formula, space group, case, lab value, method, remark, result
monoclinic Cl4Cs2F2Np, C2/m, -, -, r2SCAN+rVV10, -, computed Eg (direct) 1.87 eV
orthorhombic Ir10TaTi, Pmmm, -, -, PBEsol, -, average volume per atom 14.3 Å^3/atom
B2 MnPd, Pm-3m, +2.4% biaxial strain in the (001) plane, -, WC, not the ground state, μ_orb of the most magnetic element 0.014 μB; average in-plane stress (σxx + σyy)/2 (tensile > 0) 1.117 GPa
tetragonal BeCu2GeS4, I-42m, -, -, r2SCAN, -, thermal pressure coefficient along the a axis at 300 K 2.3 MPa/K; compressive thermal stress along b per unit temperature rise in a fixed cell at 300 K 2.3 MPa/K; thermal pressure coefficient along the c axis at 300 K 2.8 MPa/K
orthorhombic Ag8MgSn2, Immm, -, -, r2SCAN, -, Ag 4d PDOS per atom integrated over occupied states 9.8; barycentre of the filled part of the Ag 4d band referenced to the Fermi energy -5.04 eV; Sn 5s PDOS per atom integrated over occupied states 1.7; barycentre of the filled part of the Sn 5s band referenced to the Fermi energy -7.19 eV; Sn 5p PDOS per atom integrated over occupied states 3.0; barycentre of the filled part of the Sn 5p band referenced to the Fermi energy -3.05 eV
spinel MgS4Y2, -, "Ni-on-Mg substitution (Ni_Mg), in the growth limit that most favours this defect", -, r2SCAN with HSE06 band edges, -, defect formation energy at the valence band maximum (q = +4) 0.65 eV; defect formation energy at the valence band maximum (q = +3) 0.73 eV; defect formation energy at the valence band maximum (q = +2) 1.32 eV; defect formation energy at the valence band maximum (q = +1) 0.48 eV; defect formation energy at the valence band maximum (q = 0) 1.00 eV; defect formation energy at the valence band maximum (q = -1) 3.28 eV
hexagonal AlC2Cr2Ti, P63/mmc, "neutral Al vacancy (V_Al), Al-rich conditions", -, r2SCAN, -, ΔEf without atomic relaxation 2.85 eV; variation of the total magnetic moment 0.7 μB
BaLaBiFeO6, Cm, -, -, r2SCAN+U, -, density 7.39 g/cm^3
tetragonal BiFO, I-4, -, -, "r2SCAN, harmonic", -, "min. optical phonon freq. at Γ (DFT-r2SCAN, neg. if imag.) 58 cm⁻¹; highest q = 0 phonon frequency from the analytic part of the r2SCAN dynamical matrix 521 cm⁻¹; softest cell-doubling zone-boundary phonon in r2SCAN (imaginary frequencies given as negative) 14 cm⁻¹; largest imaginary phonon frequency (r2SCAN, given as negative, 0 if none) 0 cm⁻¹; max. phonon freq. (r2SCAN) 547 cm⁻¹; avg. phonon freq. (DFT, r2SCAN) 231 cm⁻¹"
cubic CaF6Rb2Zn, Fm-3m, -, -, r2SCAN, -, me* (DOS) 0.51 mₑ; electron effective density of states (Nc) at 300 K 9e+18 cm^-3; energy offset of the second conduction band from the first 2.60 eV; mh 3.1 mₑ; hole density-of-states effective mass 19 mₑ; effective density of states at the valence band edge at 300 K 2.1e+21 cm^-3
TiTe3, P21/m, -, -, r2SCAN+SOC, doubtful: it includes the strain energy of another functional's geometry, formation energy per atom -0.56 eV/atom
triclinic HO5PSn, P-1, -, -, HSE06, -, computed electronic band gap 5.27 eV
triclinic CoRe2O8·4H2O, P-1, -, -, r2SCAN+U+rVV10, -, net spin moment 0.13 Bohr magnetons per atom
orthorhombic O2Te, Pnma, -, O2Te (P41212): volume 14.70 Å³/atom (diffraction), r2SCAN+rVV10, -, average volume per atom 14.2 Å^3/atom
monoclinic Br7NpTl3, Cm, -, -, r2SCAN+rVV10, -, magnetic moment on the neptunium atom 2.98 μB
Tl2VCl5, P4/mmm, -, -, r2SCAN+U+rVV10, -, average volume of thallium atoms by Bader partitioning 31.3 Å^3; average volume of vanadium atoms by Bader partitioning 9.1 Å^3; average volume of chlorine atoms by Bader partitioning 28.2 Å^3
triclinic ordered Au2Sn0.5Ge0.5, P-1, -, -, r2SCAN, -, computed electronic band gap 0.00 eV
ScZr2Al, I4/mmm, -, -, r2SCAN, -, density of electronic states at εF 0.84 per eV per atom
orthorhombic CMoN2Nb3, Immm, -, -, PBEsol, -, ΘD (elastic) 660.1 K
orthorhombic S3TaTl, Pnma, -, -, r2SCAN, -, E_above_hull 0.0 meV per atom; cohesive energy 4.74 eV/atom; density 6.73 g/cm^3; formation energy per atom including spin-orbit coupling -0.925 eV/atom
cubic InNi2, Fd-3m, -, -, r2SCAN, -, lowest optical-branch frequency at the BZ center (negative for an imaginary mode) 89.12 cm⁻¹
hexagonal Br2Pu, P63mc, -, -, r2SCAN+rVV10, -, absolute value of the spin moment μS at the Pu site (SOC included) 5.05 μB; net spin moment with SOC 5.86 μB per formula unit
monoclinic B12H12Th, Cc, -, -, HSE06, -, computed electronic band gap 0.93 eV
Ti4Ru3Cu, Pmmm, -, -, r2SCAN, -, imaginary part of the interband dielectric function at 3 eV 28; imaginary part of the interband dielectric function at 5 eV 14